{"formula": "Mn₂Pt₅Ge", "sg": "No. 55", "case": "(100) facet", "xc": "r2SCAN+rVV10", "surface energy γ [J/m^2]": 2.09}
{"formula": "C₆H₁₄Cl₂CuN₆O₄", "sg": "No. 14", "xc": "r2SCAN+rVV10", "energy above the convex hull [meV atom⁻¹]": 100, "E_coh per atom [eV per atom]": 4.35, "calculated density [g/cc]": 1.96}
{"formula": "ilmenite MgTiO₃", "xc": "r2SCAN, Reuss's bound at 300 K", "bulk modulus in the Reuss approximation at T = 300 K from the r2SCAN meta-GGA [GPa]": 168.5, "expt.": "bulk modulus 161 GPa (single crystal, high-pressure single-crystal X-ray diffraction)"}
{"formula": "UO₂(O₂)·4H₂O", "sg": "No. 15", "xc": "r2SCAN and r2SCAN+rVV10", "high-frequency relative permittivity": 2.82, "ionic contribution to the dielectric constant": 2.73, "optical refractive index": 1.68, "birefringence magnitude": 0.224, "below-gap reflectance": 0.064, "electronic polarizability volume [Å³ per formula unit]": 14.3, "expt.": "refractive index 1.579 (at 589 nm, middle principal value)"}
{"formula": "MgCuIn", "sg": "No. 62", "xc": "r²SCAN", "CIELAB lightness": 81, "redness (a*)": 11, "b* coordinate in CIELAB colour space": 7, "chroma (C*_ab)": 13}
{"formula": "Ag₂SnTeS₂", "sg": "No. 36", "case": "CB electrons", "xc": "HSE06 + spin-orbit coupling", "Seebeck coefficient (1e+18 cm⁻³ doping, 300 K) [μV K⁻¹]": -248, "Seebeck coefficient (1e+19 cm⁻³ doping, 300 K) [μV K⁻¹]": -92, "Seebeck coefficient (1e+20 cm⁻³ doping, 300 K) [μV K⁻¹]": -26}
{"formula": "Zr₂SnSb₂", "sg": "No. 127", "case": "Sb-121 Moessbauer spectrometry", "xc": "r²SCAN", "isomer shift (IS) at the Sb site relative to InSb [mm/s]": 0.65, "Sb quadrupole interaction eQV_zz [mm/s]": -4.76, "V_zz at the Sb nucleus [×10²¹ V/m²]": 10.9, "EFG asymmetry parameter η at the Sb site": 0.24}
{"formula": "BiSeAt", "sg": "No. 156", "xc": "r2SCAN+rVV10", "effective mass of electrons [mₑ]": 0.55}
{"formula": "InF3", "sg": "R-3c", "case": "Hf on In's site", "xc": "r2SCAN with HSE06 band edges", "remark": "further charges may be stable", "unpaired electron number in the q = +1 state": 0.00, "unpaired electron number in the q = 0 state": 1}
{"formula": "PdPtF6", "sg": "R-3", "xc": "r²SCAN", "energy above the convex hull [meV atom⁻¹]": 0.0, "E_coh per atom [eV per atom]": 3.41, "calculated density [g/cc]": 6.58, "formation energy E_f calculated with spin–orbit coupling (SOC) [eV per atom]": -1.542}
{"formula": "Cs₂Ba₂BiSb", "sg": "No. 115", "xc": "r²SCAN", "enthalpy of formation [eV per atom]": -0.82}
{"formula": "Ag3(NO3)2(N3)", "sg": "Cmc21", "case": "(100) surface, ending in O over NO", "xc": "r²SCAN", "surface energy γ [J/m^2]": 0.35}